{"formula": "CsK2BiF6", "sg": "R3", "case": "at 6 GPa", "xc": "PBEsol", "wavenumber of the lowest-lying optical phonon at the Brillouin zone centre (negative if imaginary) [cm-1]": 71.86, "average high-frequency dielectric constant": 2.530, "static refractive index n(0) averaged over directions": 1.591, "birefringence Δn (n_e − n_o)": -0.024}
{"formula": "LiInS2", "sg": "Pna21", "xc": "HSE06, with r2SCAN's spin-orbit correction", "calculated bandgap of the PV cell absorber [eV]": 3.30, "observed": "band gap 3.56 eV (295 K, optical transmittance)"}
{"formula": "RbPu2F7", "sg": "Cmmm", "xc": "r2SCAN", "nearest-neighbour Pu–F distance [Å]": 2.28, "nearest-neighbour Rb–F distance [Å]": 3.17}
{"formula": "Tl3CrBr6", "sg": "P21/c", "xc": "r2SCAN+U+rVV10", "300 K effective density of valence-band states N_V [per cm³]": 4e+19, "spacing between the uppermost valence band and the next one of like spin [eV]": 0.00, "energy spacing ΔE between the α- and β-spin valence-band tops [eV]": 0.02}
{"formula": "Cs2LiMnCl6", "sg": "C2/m", "xc": "r2SCAN+U+rVV10", "formation energy relative to the convex hull [meV atom⁻¹]": 0.0, "density [g/cc]": 3.38}
{"formula": "La4TiO4Se4", "sg": "C2/m", "case": "holes", "xc": "r2SCAN + spin-orbit coupling", "remark": "The undoped crystal's own electrons and holes change the coefficient by 10 μV/K or more up to 10¹⁸ per cm³ at 600 K and up to 10¹⁹ at 900 K, and the second set's often at heavier doping and lower temperature too. Those values, of which some even have their sign reversed, hang on the gap, and on giving electrons and holes the same relaxation time. r2SCAN usually makes a gap too narrow. HSE06 gives these bands a gap of 1.42 eV", "Seebeck coefficient at room temperature and a carrier concentration of 1e+18 cm⁻³ [uV/K]": 621, "Seebeck coefficient at room temperature and a carrier concentration of 1e+19 cm⁻³ [uV/K]": 424, "Seebeck coefficient at room temperature and a carrier concentration of 1e+20 cm⁻³ [uV/K]": 238, "Seebeck coefficient at room temperature and a carrier concentration of 1e+21 cm⁻³ [uV/K]": 74}
{"formula": "VMn2Co5", "sg": "I4/mmm", "xc": "r2SCAN", "remark": "metallic, and in good metals electrons carry most of the heat", "bulk-to-shear modulus ratio": 1.57, "v_l [km s⁻¹]": 6.19, "shear wave velocity [km s⁻¹]": 3.63, "mean acoustic wave velocity [km s⁻¹]": 4.03, "Debye temp. [K]": 527, "minimum lattice thermal conductivity κ_min [W/m-K]": 1.4}
{"formula": "K2GeSeS2", "sg": "P-1", "xc": "HSE06", "calculated direct band gap [eV]": 3.26, "calculated electronic band gap E_g with SOC included [eV]": 3.24}
{"formula": "La4Rh7Bi6", "sg": "Im-3m", "xc": "r2SCAN", "superconducting gap Δ [meV]": 0.14, "spread in the pairing gap Δ [%]": 49, "superconducting London penetration depth [nm]": 98, "coherence length [nm]": 310, "Sommerfeld constant γ including the electron-phonon factor (1 + λ) [mJ/(K² mol of formula units)]": 35, "total DOS at the Fermi level (both spins) [per eV per atom]": 0.57}
{"formula": "clinopyroxene NaGe2VO6 (110)", "case": "outermost layer O, subsurface VO", "xc": "r2SCAN+U", "m_loc of the uppermost V sites [Bohr magnetons]": 1.45}
{"formula": "Nb3S4", "sg": "P63/m", "case": "Sb_{Nb} defect, 1 out of 12", "xc": "r2SCAN+SOC", "DOS near E_F (about ±0.4 eV) [states/eV per atom]": 0.276}
{"formula": "La3CdFe4O12", "sg": "Pm", "xc": "r2SCAN+U", "nearest-neighbour Fe–O distance [Å]": 1.95, "nearest-neighbour Cd–O distance [Å]": 2.27, "nearest-neighbour La–O distance [Å]": 2.39}
{"formula": "FePdAu", "sg": "Cmcm", "xc": "r2SCAN", "unscreened Drude plasma frequency ħω_p [eV]": 6.19, "lowest principal unscreened plasma frequency [eV]": 5.76, "plasmonic quality factor −ε_1/ε_2 at 633 nm": 0.25, "solar absorptance of an opaque sample [%]": 34, "T_lum (film thickness 10 nm) [%]": 24, "spectral extent of optical hyperbolicity [eV]": 0.00}
{"formula": "Ag2ZnSnTe4", "sg": "I-4", "case": "temperature: 300", "xc": "r2SCAN", "c-axis κ_lat at room temperature from first-principles Boltzmann transport (r²SCAN) [W/m-K]": 1.78}
{"formula": "Zr5Ni2Rh", "sg": "I4/mcm", "xc": "r2SCAN", "mean Zr Bader volume [Å3]": 16.5, "mean Ni Bader volume [Å3]": 19.2, "mean Rh Bader volume [Å3]": 27.9}
{"formula": "FeV(PO4)2", "sg": "P1", "xc": "HSE06", "calculated electronic band gap [eV]": 2.11}
{"formula": "Nb2Ir2In", "sg": "P4/mbm", "xc": "r2SCAN", "real part of the relative permittivity at 633 nm": 7.4, "Im(ε) at 633 nm": 31}
{"formula": "Ba(O2)2 (010)", "sg": "P21/c", "case": "outermost layer O, subsurface O and Ba, from the bulk band edges", "xc": "HSE06", "CBM depth below vacuum [eV]": 4.03}
{"formula": "LaLuO3", "sg": "R-3", "case": "holes", "xc": "HSE06 + spin-orbit coupling", "(PF/τ)_max (300 K) [×10¹⁰ W/(m K² s)]": 25, "(PF/τ)_max (600 K) [×10¹⁰ W/(m K² s)]": 38, "(PF/τ)_max (900 K) [×10¹⁰ W/(m K² s)]": 41}
{"formula": "ZrFeSi (101)", "sg": "Pnma", "case": "outermost layer ZrSi, subsurface Zr", "xc": "r2SCAN", "m_loc of the uppermost Fe sites [Bohr magnetons]": 2.54}
{"formula": "ZnTe", "sg": "F-43m", "case": "(110) surface", "xc": "r2SCAN+rVV10", "surface ionisation energy [eV]": 5.39, "observed": "surface ionisation energy 5.76 eV ((110) face)"}
{"formula": "IrP3O9", "sg": "P-1", "xc": "r2SCAN", "rms displacement of Ir along the a axis at 298 K [Å]": 0.068, "rms displacement u_rms of Ir along [010] at T = 298 K [Å]": 0.075, "√⟨u_c²⟩ of Ir at 298 K [Å]": 0.069, "rms displacement of P along the a axis at 298 K [Å]": 0.080, "rms displacement u_rms of P along [010] at T = 298 K [Å]": 0.076, "√⟨u_c²⟩ of P at 298 K [Å]": 0.080}
{"formula": "Cu3Si2", "sg": "R-3m", "case": "neutral Si-on-Cu antisite (next to 6 Cu and 6 Si), 35-atom cell", "xc": "rev-vdW-DF2", "DOS near E_F (about ±0.4 eV) [states/eV per atom]": 0.273}
{"formula": "antifluorite Mg2C", "xc": "LDA", "remark": "without LO-TO splitting", "highest phonon wavenumber at q = 0 (without LO–TO splitting) [cm-1]": 421}